First-principles data

When monoclinic NiP$_2$ is calculated with vdW-DF2, the volume is 17 Å³ per atom. Experiment gives it a volume of 14.50 Å³/atom (diffraction).